## triclinic C3H3N3S3 in P-1
HSE06+D3(BJ) results
volume: 13.4 Å^3/atom
measured: volume 13.54 Å³/atom (173 K, diffraction)

## rhombohedral Ba2Pd6CuP in R-3m
DFT (r2SCAN) results
volume: 20.6 Å^3/atom

## tetragonal Sc3VPt12 in P4/mmm
DFT (r2SCAN) results
volume: 15.5 Å^3/atom

## trigonal TaMo2Si2C5 in P3m1
vdW-DF-cx results
volume: 12.1 Å^3/atom

## Sc2O3 in Pbca, +2.4% biaxial strain in the (100) plane
hybrid DFT (HSE06) results
volume: 11.8 Å^3/atom
measured: unstrained Sc2O3 (Ia-3): volume 11.92 Å³/atom (diffraction)

## orthorhombic Li3PSe4 in Pmn2_1, P = 1.5 GPa
DFT-PBEsol results
volume: 21.5 Å^3/atom

## trigonal TeAsF in P3m1
BEEF-vdW results
volume: 23.1 Å^3/atom

## orthorhombic SrMgH4 in Cmc2_1
DFT (r2SCAN) results
volume: 12.4 Å^3/atom

## triclinic C14H8F16I2N2 in P-1
r²SCAN+rVV10 results
volume: 12.1 Å^3/atom
measured: volume 12.67 Å³/atom (90 K, diffraction)

## Mn5Fe3 in Cmmm
MACE-MPA-0 (machine-learned potential) results
volume: 10.8 Å^3/atom

## monoclinic Na2PdO3 in C2/m
CAM-B3LYP results
volume: 10.9 Å^3/atom

## orthorhombic BaCu4P2 in Cmmm
MS-PBEl results
volume: 17.3 Å^3/atom